Simulation summary

formula & symmetry & functional & result & measured \\
\hline
CoFe2O4 & Imma & vdW-DF2 & isotropic shear modulus 55.1 GPa; Young's modulus of a randomly oriented polycrystal 149 GPa; effective isotropic Poisson ratio 0.348 & CoFe2O4 (Fd-3m): Poisson's ratio 0.307 (polycrystal, 95% dense, ultrasonic longitudinal and transverse speeds) \\
Y4ZnInO & Cmcm & r²SCAN & L* (CIELAB colour) 76; CIELAB a* 2; colour coordinate b* 3; chroma C* 3 & - \\